First-principles data

| crystal | symmetry | system | expt. | method | remark | result |
|---|---|---|---|---|---|---|
| Zr2GeAs3 | No. 115 | - | - | DFT-PBEsol | - | K0 120 GPa |
| CaLaV2O6 | No. 6 | - | - | r2SCAN+U | - | electron effective mass along an axis tilted 13 degrees from [101] 0.80 m_0; electron effective mass along an axis tilted 13 degrees from [10−1] 1.7 m_0 |
| langasite-type La3Ga5SnO14 | - | H interstitial defect (H_i) | - | r2SCAN with HSE06 band edges | By its imaginary polar vibration the perfect crystal would distort at 0 K, and these numbers are for the undistorted form | (+/-) CTL above the VBM 3.85 eV; (+/-) CTL below the CBM 1.33 eV |
| C16H16N2O10Zn | No. 1 | free carriers (electrons) | - | HSE06 + SOC | - | S (900 K, doping 1e+18 cm⁻³) -713 μV/K; S (900 K, doping 1e+19 cm⁻³) -514 μV/K; S (900 K, doping 1e+20 cm⁻³) -316 μV/K; S (900 K, doping 1e+21 cm⁻³) -111 μV/K |
| BaSnF6 | Fm-3m | +0.8% biaxial strain in the (001) plane | - | DFT-PBEsol | - | min. optical phonon freq. at Γ (imag. as negative) 29.01 cm⁻¹; orientationally averaged electronic relative permittivity εr,∞ 1.880; n_avg (long-wavelength limit, mean over directions) 1.371; birefringence Δn (ne − no) 0.002 |
| ScGa2 | No. 63 | - | - | phonons alone in r2SCAN, at 300 K | - | electron MFP at room temperature from r²SCAN 6.2 nm |
| NaRaH3 | No. 221 | - | - | DFT-r2SCAN | - | enthalpy of formation -0.44 eV/atom |
| La2AcPuO8 | No. 10 | - | - | DFT-r2SCAN | - | hole effective mass at 2 degrees from the direction perpendicular to the ab plane 0.71 m_0; mh* (2° from a) 8.8 m_0; mh* along b 19 m_0 |
| Ir2CoPdSi2 | No. 156 | (0001)-plane biaxial strain: -1% | - | PET-OMat-S (machine-learned potential) | - | strain energy 3.076 meV/atom; half-trace of the in-plane stress tensor (compression negative) -3.642 GPa |
| La8RuRh5 | I-4 | - | - | DFT-r2SCAN | - | NN La–Ru separation 2.79 Å; NN La–Rh separation 2.82 Å |
| CsPrS2 | No. 166 | Zr atom occupying a Pr lattice site (Zr_Pr) | - | r2SCAN+rVV10 with HSE06 band edges | further charges may be stable | luminescence band width at room temperature for capture of a hole by the defect with charge 0 0.32 eV |
| SrFe2Al9 | P6/mmm | - | - | DFT-r2SCAN | - | maximum ρλ over the transport axes 36.3 ×10⁻¹⁶ Ω m² |
| Mo3VS6Se2 | No. 8 | neutral vanadium-on-Mo antisite defect (next to 6 S), 24-atom supercell, referenced to the pure elements | - | r2SCAN+rVV10 | doubtful: it includes the strain energy of another functional's geometry | E_f -0.16 eV |
| Y3AgS | No. 62 | - | - | r2SCAN+rVV10 | - | NN Y–S separation 2.71 Å; NN Y–Ag separation 2.96 Å |
| InGa5P4As2 | No. 156 | - | - | MS0 | - | enthalpy of formation -0.35 eV/atom |
| Cu2InAlS4 | No. 121 | Sn atom occupying an In lattice site (Sn_In) | - | r2SCAN with HSE06 band edges | - | zero-phonon line energy E_ZPL for capture of a hole by the defect with charge 0 1.07 eV; relaxation energy for hole capture in charge state 0 0.39 eV; mean phonon energy ħω for hole capture at q = 0 31 meV; HR factor S, lower limit (h⁺ capture, charge state 0) 12.8; classical energy barrier for hole capture by multiphonon emission at charge 0 0.29 eV; luminescence band maximum for radiative capture of a hole by the defect with charge 0 0.67 eV |
| (111)-oriented La3Sb surface | No. 221 | film 8.5 angstroms in thickness | - | r2SCAN+SOC | - | N(E) within ~0.2 eV of EF 1.385 states/eV per atom |
| (130)-oriented Sc4SbS2 surface | No. 63 | - | - | r2SCAN+rVV10 | - | work function Φ 3.39 eV |
| Ta3Ni2 | I4/mmm | - | - | DFT-r2SCAN | - | volume per atom 15.1 A^3/atom |
| FeSb2O4 | P42/mbc | - | ordered moment = 3.8 μB (for Fe, 4.2 K) | B3LYP | - | spin moment per Fe atom 3.45 μ_B |
| MgCeCu2 | No. 194 | - | a = 4.657, c = 8.654 Å (polycrystal, X-ray diffraction) | DFT-PBEsol | - | unit-cell parameter a 4.557 Å; c 8.285 Å; mass per unit volume 6.497 g cm⁻³; mean nearest-neighbor separation 2.715 Å; min. internuclear distance 2.655 Å |
| La3MgNi3 | Cmcm | - | - | DFT-r2SCAN | - | DOS at EF 0.83 per eV per atom |
| CaSc2Si2 | No. 64 | - | - | DFT-r2SCAN | - | enthalpy of formation -0.71 eV/atom |
| BaCa(CO3)2 | P21/m | - | - | DFT-HSE06 | - | calculated Eg^dir 6.76 eV; calculated band gap with SOC 6.72 eV |
| BaMnP2S8 | No. 147 | - | - | DFT-r2SCAN | - | mh* (harmonic average over directions) 1.205 m_0; highest spin magnetic moment among all atomic sites 3.167 μ_B |
| (100)-oriented Cd2Zn3S4Se surface | No. 44 | film 5.9 angstroms in thickness | - | MACE-MPA-0+D3(BJ) (machine-learned potential) | - | E_surf 0.61 J m-2 |
| Fr2KYI6 | No. 225 | - | - | r2SCAN+rVV10 | - | ΔE(VB1–VB2) 0.00 eV |
| LiSrAs | No. 62 | - | - | DFT-r2SCAN | - | NN Li–As separation 2.68 Å; NN Li–Sr separation 3.15 Å |
| MgWIr2 | No. 123 | - | - | DFT-r2SCAN | metallic, and in good metals electrons carry most of the heat | ratio of bulk modulus to shear modulus 1.60; longitudinal wave speed cL 4.84 km/s; speed of sound (transverse waves) 2.82 km/s; average elastic wave velocity vm 3.13 km/s; T_Debye 378 K; κph,min 0.96 W m⁻¹ K⁻¹ |
| Ca2FeRuB2 | P-4m2 | - | - | r2SCAN+rVV10 | - | exfoliation energy 75.4 meV/Å^2; energy cost per atom of exfoliating a layer 174 meV/atom; Fermi-level DOS of the isolated layer 0.30 per eV per atom; monolayer WF 3.38 eV; net magnetic moment of the monolayer 2.02 μB per formula unit |
| C14H11NO | No. 2 | - | - | r2SCAN+rVV10 | - | electron effective mass along an axis tilted 10 degrees from [11−1] 2.1 m_0; electron mass in a direction 26° away from the perpendicular to the b–c plane 3.3 m_0; electron effective mass along an axis tilted 4 degrees from [011] 11 m_0 |
| AuI7 | P-1 | - | - | r2SCAN+rVV10 shifted to the HSE06 gap | - | calculated blueshift of the absorption onset from the bandgap 0.15 eV; photon energy at which the direct absorption coefficient reaches 10 μm⁻¹ 1.28 eV; ideal solar conversion efficiency of a 0.5 micron thick PV cell without phonon-assisted absorption 26.6 % |